Simulation summary

Compound	Space group	System	Method	Remark	Result	experiment
Li2GeF6 (lithium hexafluorogermanate)	P-31m, #162	-	r2SCAN	-	bulk elastic modulus 69 GPa	-
KPdH2	Cmcm, #63	-	r²SCAN+rVV10	-	current spin polarization (I_maj − I_min)/(I_maj + I_min) 0.0 %; r.m.s. velocity on the Fermi surface 3.60 10⁵ m/s; smallest unscreened plasma frequency for any polarisation direction 0.71 eV; product of bulk resistivity and electron mean free path 29.0 10⁻¹⁶ Ω m²; minimum ρλ over the transport axes 15.9 10⁻¹⁶ Ω m²; worst-axis ρλ product 131.6 10⁻¹⁶ Ω m²	-
HgCrO4 (mercuric chromate)	Cmcm, #63	-	r2SCAN	-	mass density 5.85 g/cc; crystal binding energy relative to isolated atoms 3.87 eV atom⁻¹	HgCrO4 (monoclinic): density = 6.06 g/cm³ (298 K)
LuScPt2	Fm-3m, #225	-	r2SCAN	-	mass density 13.51 g/cc; E_hull (compound itself excluded from the hull) 36 meV atom⁻¹; crystal binding energy relative to isolated atoms 6.24 eV atom⁻¹; total density of states (TDOS) at EF 0.50 per eV per atom	-
Ag2LaAlS4	I-42m, #121	-	HSE06	-	computed Eg (direct) 1.50 eV	-
KFe2SbO5	P2/c, #13	-	r²SCAN+U	-	cell volume per atom 15 Å³/atom	-
calcite-type magnesium carbonate	-	-	r2SCAN	-	r2SCAN electronic dielectric constant 2.65	-
zinc-blende CdTe	F-43m	+2.4% biaxial strain in the (001) plane	r2SCAN	-	hole effective mass (harmonic mean over directions) 0.197 m_e; energy difference ΔE with respect to the unstrained lattice 4.466 meV atom⁻¹; average of the two in-plane principal stresses (tension taken as positive) 0.886 GPa	unstrained CdTe (F-43m): hole mass = 0.72 mₑ (of the heavy hole)
RbSrCl3	P4/mmm, #123	-	r²SCAN+rVV10	-	mass density 2.96 g/cc; E_hull (compound itself excluded from the hull) 114 meV atom⁻¹; crystal binding energy relative to isolated atoms 3.92 eV atom⁻¹	-
ZrTiSe3Te	-	freestanding sheet	PBEsol	doubtful	density of states within about 0.2 eV of the Fermi energy 0.254 states/eV per atom	-
LaMnNi4	F-43m, #216	double counting: fixed, kelvin: 600	PBEsol+DMFT at 600 K with a fixed double counting, paramagnetic	-	paramagnetic DMFT band gap 0.0 eV; largest long-lived local moment along one axis in paramagnetic DMFT 3.9 Bohr magnetons; largest single-axis instantaneous local moment from dynamical mean-field theory 4.03 Bohr magnetons	-
CuFeO(AsO4)	C2/c, #15	-	r2SCAN	-	mass density 4.82 g/cc; E_hull (compound itself excluded from the hull) 45 meV atom⁻¹; crystal binding energy relative to isolated atoms 4.46 eV atom⁻¹	-